Simulation summary

r2SCAN+U+rVV10 run on K₂Co(C₂O₄)₂·6H₂O (P2₁/c) finished: volume = 10 Å³/atom
r2SCAN+rVV10 run on TlIO₇Se (P1) finished: density = 6.10 g/cm³, energy above competing phases = -3 meV/atom, cohesive energy = 3.25 eV/atom
DFT-r2SCAN run on Os₄NdB₄ (P4₂/n) finished: states at Fermi level with spin-orbit coupling = 0.68 per eV per atom
r2SCAN+rVV10 run on CrPSe₂S₂ (C2/m) finished: shear modulus = 15.9 GPa, Young's modulus = 40.7 GPa, Poisson ratio = 0.28, density = 3.86 g/cm³, hydrostatic bulk modulus = 22.8 GPa, universal anisotropy index = 12
DFT (LDA) run on rock-salt ZrC (Fm-3m) finished: volume = 12 Å³/atom; vs experiment: volume 12.98 Å³/atom (298 K, diffraction)
r2SCAN+rVV10 run on Tl₃LiCl₆ (P2₁/c) finished: energy above hull = 4 meV/atom, cohesive energy = 2.97 eV/atom, density = 5.39 g/cm³, formation energy with spin-orbit coupling = -1.264 eV/atom
DFT-r2SCAN run on Ti₄LaSe₈ (R3̄m) finished: field gradient Vzz (La) = -7.26 ×10²¹ V/m², field gradient's asymmetry (La) = 0.00, quadrupole coupling size (La) = 36.2 MHz, highest NQR line (La) = 7.75 MHz
HSE06 + spin-orbit coupling run on Sr₃Ba₃Sb₂N₂ (P6₃/mmc) finished: undoped conductivity over relaxation time (600 K) = 1.9e-05 ×10¹⁸ per Ω m s, undoped conductivity over relaxation time (900 K) = 0.0022 ×10¹⁸ per Ω m s
DFT-r2SCAN run on La3Rh4Sn4 (Immm) finished: unscreened plasma energy of free electrons = 3.50 eV, least unscreened plasma energy over polarisations = 3.05 eV, lowest plasmon = 13.00 eV, sunlight absorbed by an opaque piece = 45 %, daylight through a 10 nm film = 25 %, width of hyperbolic range = 0.00 eV
r2SCAN+rVV10 run on amorphous Al₀.₅₅Hf₀.₄Sr₀.₀₅O₁.₆₇₅ (remark: a learned potential made the glass; this method failed its lab check; its conductivities tend to be low) finished: Allen-Feldman thermal conductivity (600 K) = 1.09 W/(m K)
r2SCAN+rVV10 run on Y6Sb2AsSe3 (C2/m) finished: calculated band gap with spin-orbit coupling = 0.00 eV
r2SCAN+rVV10 run on Y₅SiBi₂ (Pnma) finished: states at the Fermi level per eV per atom of its element (Y 4d) = 0.97, states at the Fermi level per eV per atom of its element (Si 3p) = 0.16, states at the Fermi level per eV per atom of its element (Bi 6s) = 0.005, states at the Fermi level per eV per atom of its element (Bi 6p) = 0.066